First-principles data

hybrid DFT (HSE06) gives tetragonal BaO6RbWY [P4/nmm, #129] a calculated smallest valence-to-conduction band separation at the same k-point of 3.92 eV.
hybrid DFT (HSE06) gives Ba4TiP4 [P42/nmc] a calculated smallest valence-to-conduction band separation at the same k-point of 1.37 eV and a calculated band gap with SOC of 1.26 eV.
hybrid DFT (HSE06) gives hexagonal CeH2LaSe2 [P-6m2, #187] a calculated smallest valence-to-conduction band separation at the same k-point of 2.68 eV.
hybrid DFT (HSE06) gives monoclinic Na2S3U [C2/m, #12] a calculated smallest valence-to-conduction band separation at the same k-point of 2.41 eV.
hybrid DFT (HSE06) gives trigonal BaCl6NaNp [P-31c, #163] a calculated smallest valence-to-conduction band separation at the same k-point of 3.84 eV.
hybrid DFT (HSE06) predicts that tetragonal AsLuO4 [I4_1/amd, #141] has a calculated smallest valence-to-conduction band separation at the same k-point of 5.98 eV and a calculated band gap with SOC of 5.88 eV.
hybrid DFT (HSE06) gives monoclinic C4Cl2K2N4Pt [P2_1/c, #14] a calculated smallest valence-to-conduction band separation at the same k-point of 3.97 eV, a calculated band gap with SOC of 3.97 eV and a calculated min. direct gap (incl. SOC) of 3.97 eV.
r2SCANh predicts that orthorhombic GeMg2Se4 [Pnma, #62] has a calculated smallest valence-to-conduction band separation at the same k-point of 2.63 eV. When it is measured, the band gap is 2.02 eV (orthorhombic, single crystal).
hybrid DFT (HSE06) gives Tl2CaGeCl6 [R-3] a calculated smallest valence-to-conduction band separation at the same k-point of 4.37 eV, a calculated band gap with SOC of 4.19 eV and a calculated min. direct gap (incl. SOC) of 4.19 eV.
optB88-vdW gives orthorhombic BiO4Ta a calculated smallest valence-to-conduction band separation at the same k-point of 3.01 eV. When BiO4Ta (P-1) is measured, the band gap is 3.06 eV (powder, UV-vis diffuse reflectance).
hybrid DFT (HSE06) gives orthorhombic BeKSe3V [Cmcm, #63] a calculated smallest valence-to-conduction band separation at the same k-point of 1.25 eV.
hybrid DFT (HSE06) gives tetragonal CuF6MgZn [P4_2nm, #102] a calculated smallest valence-to-conduction band separation at the same k-point of 4.48 eV.